DFT results

compound	space group	system	method	mean linear thermal expansion coefficient at 300 K [10⁻⁶/K]	mean Grüneisen parameter at 300 K	heat capacity at constant pressure at 300 K [J/(mol K)]	entropy at 298.15 K [J/(mol K)]	lab value
B2 TaMo	-	-	PET-OMAD-S (machine-learned potential)	7.104	1.899	47.94	67.68	-
CsCl-type RhY	-	-	PBEsol	9.503	1.651	49.52	77.94	-
Zn4SO3	P-43m	-	PBEsol	5.286	0.750	168.32	197.12	-
NaCl-type potassium bromide (KBr)	-	-	PET-OMAD-S (machine-learned potential)	42.92	1.656	52.24	97.82	linear thermal expansion coefficient 38.5 10⁻⁶/K (rocksalt), Grüneisen parameter 1.45 (298 K, thermodynamic Grüneisen parameter), heat capacity 52.3 J/(mol K) (300 K), standard entropy 23.05 cal/(mol K) (298.16 K)
gold (Au)	-	P = 12 GPa	PBEsol	9.690	2.764	25.11	43.93	Au (Fm-3m) at ambient pressure: linear thermal expansion coefficient 14.2 10⁻⁶/K (at STP); Au (fcc, Fm-3m) at ambient pressure: Grüneisen parameter 3.04, heat capacity 25.4 J/(mol K), standard entropy 47.488 J/(mol K) (298 K)
magnesia (MgO)	-	-	PET-OMAD-S (machine-learned potential)	10.93	1.603	37.92	27.68	linear thermal expansion coefficient 13 10⁻⁶/K (mean up to 1000 C), Grüneisen parameter 1.52 (295 K, from measured expansion), heat capacity 35.4 J/(mol K) (300 K), standard entropy 26.78 J/(mol K) (298 K)
BeCd3Te4	P-43m	-	PBEsol	6.555	0.704	189.60	338.00	-
B1 rubidium chloride (RbCl)	-	-	PBE	41.82	1.646	52.16	98.40	linear thermal expansion coefficient 36.1 10⁻⁶/K (300 K), Grüneisen parameter 1.57 (NaCl structure, 298 K, thermal expansion data), heat capacity 52.41 J/(mol K) (298 K), standard entropy 94.6 J/(mol K) (298.15 K)